DFT results

Mo1 Ta1 W4 (#164) | r²SCAN | energy above the ground-state hull: 9 meV atom⁻¹ | atomisation energy per atom: 7.65 eV atom⁻¹ | Fermi-level density of states: 0.35 per eV per atom | unenhanced Sommerfeld coefficient γ: 4.92 mJ/(mol K²) | D_calc: 17.37 g/cm^3 | E_form (SOC): -0.075 eV atom⁻¹
Pt4 Sb4 Sc1 Y3 (#215) | GGA-PBEsol | average linear thermal expansion coefficient at 300 K: 9.280 10⁻⁶/K | Gruneisen gamma at 300 K: 1.805 | C_p at 300 K: 291.5 J/(mol K) | S at 298.15 K: 449.9 J/(mol K)
HfVO4 (P2/c) | harmonic phonons (r2SCAN+U, with PBEsol+U's Born charges) | ratio of upper to lower edge of the lowest phonon band gap (r2SCAN+U, 1 if no gap): 1 | zero-point energy (r2SCAN+U): 73.5 meV atom⁻¹ | r2SCAN+U vibrational entropy S_vib at 298 K: 100.2 J/(mol K) | harmonic isochoric heat capacity at 298 K from r2SCAN with a Hubbard U correction: 109.2 J/(mol K)
monoclinic Ag₂CO₃, at 12 GPa | r²SCAN | lowest zone-center optical phonon frequency (negative if imaginary): 30.96 1/cm | average linear thermal expansion coefficient at 300 K: 10.64 10⁻⁶/K | Gruneisen gamma at 300 K: 1.551 | C_p at 300 K: 105.90 J/(mol K) | S at 298.15 K: 142.02 J/(mol K); vs measured: Ag2CO3 (P21/m) at ambient pressure: heat capacity = 26.8 cal/(mol K) (298 K), standard entropy = 167 J/(mol K) (298.15 K, evaluated compilation)
Gd1 Pd2 Si2 (#139) | r²SCAN | isochoric heat capacity C_V at T = 50 K: 37.0 J/(mol K) | isochoric heat capacity C_V at T = 100 K: 74.0 J/(mol K) | isochoric heat capacity C_V at T = 200 K: 104.5 J/(mol K) | isochoric heat capacity C_V at T = 298 K: 114.5 J/(mol K) | isochoric heat capacity C_V at T = 600 K: 122.0 J/(mol K) | isochoric heat capacity C_V at T = 1000 K: 123.5 J/(mol K)
Ba1 La1 Mn1 Nb1 O6 (#1) | r2SCAN+U | phonon entropy at 50 K: 20 J/(mol K) | phonon entropy at 100 K: 68 J/(mol K) | phonon entropy at 200 K: 164 J/(mol K) | phonon entropy at 298 K: 240 J/(mol K) | phonon entropy at 600 K: 396 J/(mol K) | phonon entropy at 1000 K: 520 J/(mol K)
TiNbMnRu (F-43m) | PBEsol+DMFT | Sommerfeld coefficient γ: 2.952 mJ/(mol K²)
Ir1 Ta1 Ti4 (#12) | r²SCAN | energy above the ground-state hull: 20 meV atom⁻¹ | atomisation energy per atom: 6.03 eV atom⁻¹ | Fermi-level density of states: 1.08 per eV per atom | unenhanced Sommerfeld coefficient γ: 15.24 mJ/(mol K²) | D_calc: 9.59 g/cm^3 | E_form (SOC): -0.396 eV atom⁻¹
Se7 Y5 (#12) | r2SCAN+rVV10 | energy above the ground-state hull: 5 meV atom⁻¹ | atomisation energy per atom: 5.57 eV atom⁻¹ | Fermi-level density of states: 0.13 per eV per atom | unenhanced Sommerfeld coefficient γ: 3.8 mJ/(mol K²) | D_calc: 5.37 g/cm^3
Ag2 Pb1 S2 (#164) | r²SCAN | lowest zone-center optical phonon frequency (negative if imaginary): 42.94 1/cm | average linear thermal expansion coefficient at 300 K: 23.97 10⁻⁶/K | α_⊥c(300 K): 24.64 10⁻⁶/K | linear thermal expansivity along c at 300 K: 22.64 10⁻⁶/K | Gruneisen gamma at 300 K: 2.591 | C_p at 300 K: 127.50 J/(mol K)
Ir1 La1 Sr1 (#156) | r2SCAN+rVV10 | energy above the ground-state hull: 112 meV atom⁻¹ | atomisation energy per atom: 4.98 eV atom⁻¹ | Fermi-level density of states: 0.47 per eV per atom | unenhanced Sommerfeld coefficient γ: 3.36 mJ/(mol K²) | D_calc: 6.54 g/cm^3 | E_form (SOC): -0.343 eV atom⁻¹
Cu1 Pt2 Zn3 (#164) | r²SCAN | energy above the ground-state hull: 30 meV atom⁻¹ | atomisation energy per atom: 3.73 eV atom⁻¹ | Fermi-level density of states: 0.31 per eV per atom | unenhanced Sommerfeld coefficient γ: 4.32 mJ/(mol K²) | D_calc: 13.13 g/cm^3 | E_form (SOC): -0.423 eV atom⁻¹
B4 V1 Y1 (#191) | r²SCAN | S at 298.15 K: 72.06 J/(mol K)
Ge1 V6 W1 (#38) | r²SCAN | energy above the ground-state hull: 50 meV atom⁻¹ | atomisation energy per atom: 5.15 eV atom⁻¹ | Fermi-level density of states: 0.97 per eV per atom | unenhanced Sommerfeld coefficient γ: 18.32 mJ/(mol K²) | D_calc: 8.57 g/cm^3 | E_form (SOC): -0.167 eV atom⁻¹
Al2 Os1 (#139) | r²SCAN | isochoric heat capacity C_V at T = 50 K: 8.7 J/(mol K) | isochoric heat capacity C_V at T = 100 K: 28.8 J/(mol K) | isochoric heat capacity C_V at T = 200 K: 54.0 J/(mol K) | isochoric heat capacity C_V at T = 298 K: 63.9 J/(mol K) | isochoric heat capacity C_V at T = 600 K: 71.7 J/(mol K) | isochoric heat capacity C_V at T = 1000 K: 73.8 J/(mol K)
Ca3 Ga3 Pd1 Si2 (#189) | r²SCAN | energy above the ground-state hull: 81 meV atom⁻¹ | atomisation energy per atom: 3.73 eV atom⁻¹ | Fermi-level density of states: 0.29 per eV per atom | unenhanced Sommerfeld coefficient γ: 6.03 mJ/(mol K²) | D_calc: 4.58 g/cm^3
Ir1 Sb2 Y6 (#189) | r2SCAN+rVV10 | energy above the ground-state hull: 19 meV atom⁻¹ | atomisation energy per atom: 5.28 eV atom⁻¹ | Fermi-level density of states: 0.43 per eV per atom | unenhanced Sommerfeld coefficient γ: 9.09 mJ/(mol K²) | D_calc: 6.61 g/cm^3 | E_form (SOC): -0.915 eV atom⁻¹
MgPdBi (F-43m) | r²SCAN | energy above the ground-state hull: 0.0 meV atom⁻¹ | atomisation energy per atom: 3.20 eV atom⁻¹ | Fermi-level density of states: 0.37 per eV per atom | unenhanced Sommerfeld coefficient γ: 2.61 mJ/(mol K²) | D_calc: 8.36 g/cm^3 | E_form (SOC): -0.465 eV atom⁻¹
2H-LiTaSe₂ (#194) | r2SCAN+rVV10, quasi-harmonic to first order, at constant pressure, with the electrons' part, if any | heat capacity at constant pressure at 300 K (r2SCAN): 93.2 J/(mol K)
Ca1 Mg1 Sn1 (#189) | r²SCAN | energy above the ground-state hull: 0.0 meV atom⁻¹ | atomisation energy per atom: 3.00 eV atom⁻¹ | Fermi-level density of states: 0.005 per eV per atom | unenhanced Sommerfeld coefficient γ: 0.036 mJ/(mol K²) | D_calc: 3.79 g/cm^3 | E_form (SOC): -0.650 eV atom⁻¹
Nb3 Se2 V1 (#99) | PBEsol+DMFT | Sommerfeld coefficient γ: 9.918 mJ/(mol K²)
CoPt5Ni6 (Immm) | PBEsol+DMFT | Sommerfeld coefficient γ: 143.6 mJ/(mol K²)
Ba2 Cu3 Pt1 Sb4 (#115) | r²SCAN | energy above the ground-state hull: 63 meV atom⁻¹ | atomisation energy per atom: 3.76 eV atom⁻¹ | Fermi-level density of states: 0.40 per eV per atom | unenhanced Sommerfeld coefficient γ: 9.4 mJ/(mol K²) | D_calc: 7.99 g/cm^3 | E_form (SOC): -0.593 eV atom⁻¹
Br12 Cu5 Pu1 (#12) | r2SCAN+rVV10 | energy above the ground-state hull: 36 meV atom⁻¹ | atomisation energy per atom: 3.06 eV atom⁻¹ | Fermi-level density of states: 0.45 per eV per atom | unenhanced Sommerfeld coefficient γ: 19.1 mJ/(mol K²) | D_calc: 5.40 g/cm^3 | E_form (SOC): -0.715 eV atom⁻¹